Ti4C3O (Cmmm, orthorhombic) by PBEsol+U → mean density of states in a window of roughly ±0.2 eV centred on EF 0.318 states/eV per atom
GeSi3C6 (Cm, monoclinic), at 15 gigapascals by PBEsol → mean density of states in a window of roughly ±0.2 eV centred on EF 0.166 states/eV per atom
PbTa2 (I4/mmm, tetragonal), -2.4% (110) biaxial strain by HSE06 → mean density of states in a window of roughly ±0.2 eV centred on EF 0.274 states/eV per atom, mean Fermi velocity ⟨vF⟩ 6.254 10⁵ m/s, strain-induced change in total energy 25.75 meV per atom, avg. in-plane stress (+ = tension) -9.418 GPa
PdPtSi2 (R3m, rhombohedral) by r2SCAN → mean density of states in a window of roughly ±0.2 eV centred on EF 0.426 states/eV per atom, mean Fermi velocity ⟨vF⟩ 4.771 10⁵ m/s
SnSi4CGe4 (I-4m2, tetragonal), [110], [001] shear strain component = +4.5% by TM → mean density of states in a window of roughly ±0.2 eV centred on EF 0.173 states/eV per atom
SnTi3 (Cmcm, orthorhombic) by r2SCAN → mean density of states in a window of roughly ±0.2 eV centred on EF 0.890 states/eV per atom
CaMg3Zn (P21/m), (010) surface, 6.4 Å film by PBEsol (remark: doubtful) → mean density of states in a window of roughly ±0.2 eV centred on EF 0.557 states/eV per atom
RhIrCr2Zr4 (P4/mmm, tetragonal) by LDA → mean density of states in a window of roughly ±0.2 eV centred on EF 0.851 states/eV per atom, spin polarization near EF -30.80 %, largest single-site spin moment (m_max) 0.924 Bohr magnetons
V2Si (I4/mcm) by PBEsol → mean density of states in a window of roughly ±0.2 eV centred on EF 1.093 states/eV per atom, Hill-averaged shear modulus GH 106.9 GPa, VRH Young's modulus 272.4 GPa, second-order elastic constant C11 303.2 GPa, second-order elastic constant C12 166.0 GPa, second-order elastic constant C13 132.8 GPa
Ti2ZrHfSi2 (Cm, monoclinic) by r2SCAN → mean density of states in a window of roughly ±0.2 eV centred on EF 0.437 states/eV per atom, Drude plasma energy ħω_p averaged over directions 3.098 eV, ρ × λ (directional average) 20.68 10⁻¹⁶ Ω m²
NiMn4Ta5 (P4/mmm, tetragonal), +2% (001) biaxial strain by vdW-DF-C09 → mean density of states in a window of roughly ±0.2 eV centred on EF 0.624 states/eV per atom
L12 CrPt3 (Pm-3m), +1.5% biaxial strain in the (110) plane by PBEsol → mean density of states in a window of roughly ±0.2 eV centred on EF 1.226 states/eV per atom, mean Fermi velocity ⟨vF⟩ 3.144 10⁵ m/s, spin polarization near EF 56.59 %, largest single-site spin moment (m_max) 2.691 Bohr magnetons, spin-orbit-induced magnetic anisotropy energy (positive for an easy axis) 0.322 meV per atom, magnetocrystalline anisotropy energy density (positive for an easy axis) 3.522 MJ/m³ [measured: unstrained CrPt3 (Pm-3m): ordered moment = 2.88 μB (for Cr, polarized neutron diffraction)]
VCrPt4 (Pmmm), +1.5% uniaxial strain along [010] by r2SCAN (remark: doubtful) → mean density of states in a window of roughly ±0.2 eV centred on EF 0.757 states/eV per atom, spin polarization near EF 23.00 %, largest single-site spin moment (m_max) 2.880 Bohr magnetons, strain-induced change in total energy 1.836 meV per atom, longitudinal stress in uniaxial tension (+) or compression (−) 2.752 GPa
TiIr2Ga (I4/mmm), -1% uniaxial strain along [001] by HSE12s → mean density of states in a window of roughly ±0.2 eV centred on EF 0.190 states/eV per atom, mean Fermi velocity ⟨vF⟩ 9.033 10⁵ m/s, strain-induced change in total energy 1.344 meV per atom, longitudinal stress in uniaxial tension (+) or compression (−) -3.003 GPa
CuRuO3 (Pmmm, orthorhombic) by BEEF-vdW → mean density of states in a window of roughly ±0.2 eV centred on EF 0.620 states/eV per atom
Ru3Cr5 (Cmmm, orthorhombic) by rVV10 → mean density of states in a window of roughly ±0.2 eV centred on EF 0.990 states/eV per atom, largest single-site spin moment (m_max) 0.000 Bohr magnetons
Hf2C (P-3m1, trigonal), cell parameters taken from Nb2C by HSE06 → mean density of states in a window of roughly ±0.2 eV centred on EF 0.371 states/eV per atom, mean Fermi velocity ⟨vF⟩ 4.588 10⁵ m/s
Co2Ru2NbTi (Imm2, orthorhombic), +2.25% (010) biaxial strain by HSE06 → mean density of states in a window of roughly ±0.2 eV centred on EF 0.876 states/eV per atom, strain-induced change in total energy 13.85 meV per atom, avg. in-plane stress (+ = tension) 6.511 GPa
Ti3MoSi2 (Fmm2), +2% uniaxial strain along [010] by LDA (VWN) → mean density of states in a window of roughly ±0.2 eV centred on EF 0.808 states/eV per atom
SnCuSb2 (I-42d, tetragonal), -1.5% (001) biaxial strain by r2SCAN → mean density of states in a window of roughly ±0.2 eV centred on EF 0.502 states/eV per atom, strain-induced change in total energy 1.572 meV per atom, avg. in-plane stress (+ = tension) -0.581 GPa
Zn2Pt3V (P4/mmm, tetragonal) by HSE06 → mean density of states in a window of roughly ±0.2 eV centred on EF 0.381 states/eV per atom, Hill-averaged shear modulus GH 89.57 GPa, VRH Young's modulus 235.1 GPa, second-order elastic constant C11 388.8 GPa, second-order elastic constant C12 103.3 GPa, second-order elastic constant C13 154.3 GPa
B11 TiAu (P4/nmm), +1.5% biaxial strain in the (110) plane by r2SCAN → mean density of states in a window of roughly ±0.2 eV centred on EF 0.505 states/eV per atom, mean Fermi velocity ⟨vF⟩ 4.194 10⁵ m/s, strain-induced change in total energy 6.518 meV per atom, avg. in-plane stress (+ = tension) 4.268 GPa
YB2C2 (P4/mbm, tetragonal) by PBEsol → mean density of states in a window of roughly ±0.2 eV centred on EF 0.176 states/eV per atom
SnCoRuMn (F-43m, cubic) by PBEsol+SOC → mean density of states in a window of roughly ±0.2 eV centred on EF 0.751 states/eV per atom, largest single-site spin moment (m_max) 3.110 Bohr magnetons, maximum magnitude of the site-projected orbital moment 0.036 Bohr magnetons